Calculated properties

Task: estimate the r2SCAN+rVV10 result for CdIn₂Cl₄ (#55).
Answer: V/N 28 Å³/atom

Q: What does r2SCAN meta-GGA give for IrAgCu₂Al₄ (#35)?
A: The V/N is 14 Å³/atom.

Q: What does r2SCAN meta-GGA give for W₂Pd (#12)?
A: The V/N is 16 Å³/atom.

Q: What does r2SCAN meta-GGA give for Ag₂PtZrO₅ (#12)?
A: The V/N is 16 Å³/atom.

In experiments on PdBr2 (C2/c), the volume is 27.39 Å³/atom (diffraction).
Q: What does r2SCAN+rVV10 give for PdBr₂ (palladous bromide) (#15)?
A: The V/N is 27 Å³/atom.

Experimentally, Ca2Ta2O7 (Fd-3m) has a volume of 12.67 Å³/atom (diffraction).
Q: What does r2SCAN meta-GGA give for Ca₂Ta₂O₇ (calcium pyrotantalate) (#4)?
A: The V/N is 13 Å³/atom.

Experimentally, MoN (P63mc) has a volume of 10.01 Å³/atom (diffraction).
Q: What does PBE+U give for δ-MoN (P63mc)?
A: The V/N is 11 Å³/atom.

Experiment gives CO2 (Pa-3) at ambient pressure a volume of 14.82 Å³/atom (150 K, diffraction).
Task: estimate the rVV10 result for CO2 (R-3m) (at 1 GPa).
Answer: V/N 13 Å³/atom

Q: What does DFT-LDA give for AsFCl2 (Cm) (at 1.5 GPa)?
A: The V/N is 20 Å³/atom.

Task: estimate the r2SCAN meta-GGA result for Sc₄AgInAl₂ (#166).
Answer: V/N 20 Å³/atom

Task: estimate the r2SCAN meta-GGA result for WCrCoIr (Pmmm).
Answer: V/N 13 Å³/atom

Q: What does r2SCAN meta-GGA give for ordered AgTe₀.₂Se₀.₈ (#2)?
A: The V/N is 24 Å³/atom.

Q: What does r2SCAN meta-GGA give for CaAu₂Al₃ (#12)?
A: The V/N is 20 Å³/atom.

Q: What does r2SCAN+rVV10 give for Ag₄Sb₃Se₈ (#166)?
A: The V/N is 25 Å³/atom.

Q: What does r2SCAN+U give for Yb₂RhWO₆ (#12)?
A: The V/N is 12 Å³/atom.

Q: What does r2SCAN meta-GGA give for Ti6Ir2In (C2/m)?
A: The V/N is 16 Å³/atom.

Q: What does r2SCAN meta-GGA give for Cr₇Al (#139) (remark: doubtful: the cells may be in different spin or electronic states, so their differences needn't come from the stated change)?
A: The V/N is 12 Å³/atom.

Task: estimate the r2SCAN meta-GGA result for Ti3Fe2Ag (P4/mmm).
Answer: V/N 15 Å³/atom

Q: What does DFT (PBEsol) give for Ca2WInO6 (Fm-3m) (at 2 GPa)?
A: The V/N is 13 Å³/atom.

Task: estimate the r2SCAN meta-GGA result for Ba₂Au (#164).
Answer: V/N 51 Å³/atom

Measurements on unstrained Ir (Fm-3m) find a volume of 14.15 Å³/atom (diffraction).
Task: estimate the r2SCAN meta-GGA result for fcc iridium (-2.25% uniaxial strain along [111]).
Answer: V/N 14 Å³/atom

Q: What does SCAN give for Hf₂CSe MAX phase (+0.8% biaxial strain in the (0001) plane)?
A: The V/N is 16 Å³/atom.

Task: estimate the r2SCAN+rVV10 result for Mg₃NiSb (#164).
Answer: V/N 21 Å³/atom

Task: estimate the r2SCAN+rVV10 result for ordered NaGaTe₀.₅Se₁.₅ (#5).
Answer: V/N 27 Å³/atom